Computed values

brucite H₂MgO₂ (space group P-3m1), at 6 GPa
functional: PBE+D3(BJ)
atomic volume: 7 Å³/atom
observed: H2MgO2 (P-3m1) at ambient pressure: volume = 8.20 Å³/atom (diffraction)

LiMnPd2O6 (space group C2/m)
functional: r²SCAN+U
mass density: 5.42 g/cc
DOS at EF: 0.29 per eV per atom

Li2Sb (space group P-62c)
functional: r2SCAN meta-GGA
net spin moment: 0.0 μ_B/atom

AuPRb (space group Cmce)
functional: r²SCAN+rVV10
lowest zone-center optical phonon frequency: 39 cm⁻¹
highest phonon frequency at Γ with the non-analytical term correction: 421 cm⁻¹

CuPdSe₅Tl (space group P2₁/m)
functional: an optimally tuned hybrid with spin-orbit coupling
calculated Eg: 1.3 eV

O1-CoO2 (space group P-3m1), sheet, 3 layers
functional: r²SCAN+D3(BJ)
cleaving energy: 0.4 J/m2

cesium strontium bromide (space group I4/mcm)
functional: r²SCAN+rVV10
formation enthalpy: -2.3 eV/atom

AgO₂Y (space group R-3m)
functional: r²SCANh
formation enthalpy: -2.5 eV/atom

delafossite copper indium oxide, at 3 GPa
functional: DFT (PBEsol)
lowest optical-branch frequency at the BZ center (negative for an imaginary mode): 124.2 cm⁻¹
mean phonon thermal conductivity κph at a temperature of 300 K: 26.25 W/(m K)
κ_lat ⊥ c at 300 K: 24.91 W/(m K)
κph ∥ c at 300 K: 28.94 W/(m K)
average κL at 300 K (isotopically pure): 26.68 W/(m K)

O₆PbSiSn (space group P2)
functional: MACE-MPA-0 (machine-learned potential)
atomic volume: 20 Å³/atom

BaBeSi₂Te₆ (space group P1)
functional: r2SCAN meta-GGA
mass density: 4.95 g/cc
formation energy with respect to competing phases: 22 meV/atom
cohesive energy: 3.45 eV/atom

Fe₂MnO₈Sr₃ (space group P4/mmm)
functional: r2SCAN meta-GGA
mass density: 5.42 g/cc
cohesive energy: 5.36 eV/atom
DOS at EF: 0.06 per eV per atom

C₂HfNb (space group P4/nmm), 2 + 2 superlattice
functional: PBEsol+SOC
N(E) within ~0.4 eV of EF: 0.306 states/eV per atom

ordered Mg₀.₅Zn₀.₅O (space group R3m)
functional: PBE+D3(BJ)+U
calculated Eg^dir: 2.388 eV
observed: Mg0.5Zn0.5O (alloy, P63mc): band gap = 4.5 eV (film)

BiCl₂CuS (space group Cmc2₁)
functional: r2SCAN meta-GGA
calculated Eg: 0.8 eV
observed: BiCl2CuS (Cmcm): band gap = 1.44 eV (polycrystal, optical transmission)

LuRh₂Y (space group Fm-3m)
functional: PBEsol+Gutzwiller
Gutzwiller mass enhancement m*/m: 1.03
Sommerfeld coefficient γ per formula unit in the Gutzwiller approximation: 4.5 mJ/(mol K²)
√⟨m_z²⟩ on the most magnetic site (DFT+Gutzwiller): 1.10 μ_B

D022 tantalum trialuminide (space group I4/mmm)
functional: phonons alone in r²SCAN, at 300 K
electron mean free path λ at 300 K (r2SCAN): 34.9 nm

HfZrTi6O16 (space group Pmmm)
functional: DFT (PBEsol)
atomic volume: 11 Å³/atom

O₆TeW (space group R32), 2 + 2 superlattice
functional: DFT (PBEsol)
mass density: 6.894 g/cc
average nearest-neighbor distance ⟨dNN⟩: 1.908 Å
a-axis lattice constant: 5.088 Å
length of lattice vector c: 26.27 Å
average bond length from Te to its 6 closest atoms: 1.925 Å
average bond length from W to its 6 closest atoms: 1.899 Å

AlAsBSb (space group P1), neutral aluminum vacancy (site 3 of 4), 48-atom cell, from the pure elements
functional: r²SCAN+D4
remark: doubtful: it includes the strain energy of another functional's geometry
E_f: 2.0 eV

CuAu-ordered GaAs₀.₅P₀.₅
functional: PET-OMAD-S (machine-learned potential)
Voigt–Reuss–Hill shear modulus: 40.89 GPa
VRH-averaged elastic modulus E: 103.0 GPa
highest Γ-point phonon frequency of the simulation cell: 339.8 cm⁻¹
formation energy referenced to the F-43m phases of GaAs and GaP: 6.064 meV/atom
polycrystalline Poisson's ratio ν (Hill average): 0.260
isotropic aggregate VP: 5.141 km/s

ordered Ta₀.₅Nb₀.₅Ru (space group P4/mmm), -1.2% biaxial strain in the (001) plane
functional: DFT (PBE)
remark: without LO-TO splitting
highest phonon wavenumber at q = 0 (without LO–TO splitting): 198 cm⁻¹

(010)-oriented Ga₅Rh₄ surface (space group C2/m)
functional: PET-MAD (on structures that it relaxed, not DFT)
activation energy for CO₂* dissociation (ML potential energies and geometries): 0.62 eV

CaF2-type cobalt disilicide
functional: DFT (PBEsol)
resistivity ρ at 300 K: 9 μΩ cm
observed: resistivity = 15 μΩ cm (single crystal, 298 K, high residual resistivity from defects)